When zincblende ZnO is calculated with PET-OMAD-S+D3(BJ) (machine-learned potential), the orientation-averaged phonon thermal conductivity at 300 K is 49.30 W/(m K) and the average κ_L at 300 K (isotopically pure) is 55.06 W/(m K). In the lab, ZnO (P63mc) shows a thermal conductivity of 54 W/(m K) (300 K, handbook value).
When orthorhombic Na4Li11Nb5O20 [Pmn21] is calculated with HSE06, the computed electronic band gap is 6.62 eV.
When trigonal UPtAs [P-3m1] is calculated with r2SCAN, the mass density is 13.34 g cm⁻³, the crystal binding energy relative to isolated atoms is 5.68 eV/atom and the density of states at the Fermi level is 0.626 per eV per atom.
We ran r2SCAN+D4 on orthorhombic TaO2I [Cmcm] and found that its conduction-band effective mass is 0.49 m₀.
When ZnIn2SnN4 [I-4] is calculated with r2SCAN, the magnetic moment is 0.00 Bohr magnetons per atom.
When an orthorhombic ThGa(010) slab [Pnma] is calculated with PBE, the surface formation energy is 1.26 J/m2.
When rhombohedral ScInSe2 [R-3m] is calculated with HSE06, the computed minimum direct band gap is 1.52 eV.
We ran r2SCAN on yellow TlI and found that its magnetic moment is 0.00 Bohr magnetons per atom.